formula, source, volume of the conventional unit cell [Å³]
"BaAlAu (P213, Z = 4, X-ray diffraction)", experimental, 337.9
"ThSO (P4/nmm, Z = 2, diffraction)", experimental, 105.9
"Cd (hexagonal, P63/mmc, 2 atoms per cell)", experimental, 42.86
"CuAu (P4/mmm, 2 atoms per cell, diffraction)", experimental, 29.11
"ScNi2 (Fd-3m, 24 atoms per cell, diffraction)", experimental, 329.4
"ScPt3 (Pm-3m, Z = 1, diffraction)", experimental, 61.82
"KC6O7N3H2 (P21/m, Z = 2, 295 K, diffraction)", experimental, 453.5
"Er (α, hcp, P63/mmc, 2 atoms per cell)", experimental, 61.28
"CrBe2 (MgZn2 type, P63/mmc, 12 atoms per cell)", experimental, 109.6
"CaCoSO (P63mc, 8 atoms per cell, 298 K, neutron powder diffraction)", experimental, 134.6
"FeN (γ″, zincblende, F-43m, Z = 4)", experimental, 81.18
"CH2O2N6 (Pna21, Z = 4, 173 K, diffraction)", experimental, 482.6
"Pr3Si2Cl3O7 (P21, 30 atoms per cell, diffraction)", experimental, 471.7
"KNbO3 (perovskite, Pm-3m, 5 atoms per cell, single lattice constant given, cubic cell implied)", experimental, 64.34
"YCoIn5 (P4/mmm, 7 atoms per cell)", experimental, 153.9
"V3Ag2TeS6 (P-62m, Z = 1, 293 K, diffraction)", experimental, 212.9
"La2Mn3Cu9P7 (P-6, Z = 1, 173 K, diffraction)", experimental, 314.4
"CdSnAs2 (I-42d, Z = 4)", experimental, 442.8
"Si2H2O3 (R-3, hexagonal axes, Z = 12, 29 K, diffraction)", experimental, 1075
"BaCo2(AsO4)2 (R-3, hexagonal axes, 39 atoms per cell)", experimental, 510
"NiS (R3m, hexagonal axes, 18 atoms per cell, diffraction)", experimental, 251.9
"Os (hcp, P63/mmc, 2 atoms per cell)", experimental, 27.72
"ZrN (cubic, Fm-3m, Z = 4)", experimental, 98.55
"HfSi2 (Cmcm, 12 atoms per cell, X-ray diffraction)", experimental, 195.2
"Sb2O3 (alpha, cubic senarmontite, Fd-3m, Z = 16, 300 K, powder neutron diffraction)", experimental, 1386
"Cs3GeF7 (P4/mbm, Z = 2, diffraction)", experimental, 441.4
"CaCO3 (calcite, R-3c, hexagonal axes, 30 atoms per cell, natural red vein calcite, minor impurities)", experimental, 373.8
"Mg4P6Rh7 (Im-3m, 34 atoms per cell, diffraction)", experimental, 482.1
"ErH14C4ClO9 (C2/c, 116 atoms per cell, 293 K, diffraction)", experimental, 1122
"K2ZnS2O8 (P21/c, 52 atoms per cell, 293 K, diffraction)", experimental, 758.2
"XeF2 (body-centered tetragonal, I4/mmm, Z = 2)", experimental, 130.2
"ThIr5 (P6/mmm, 6 atoms per cell, diffraction)", experimental, 104.9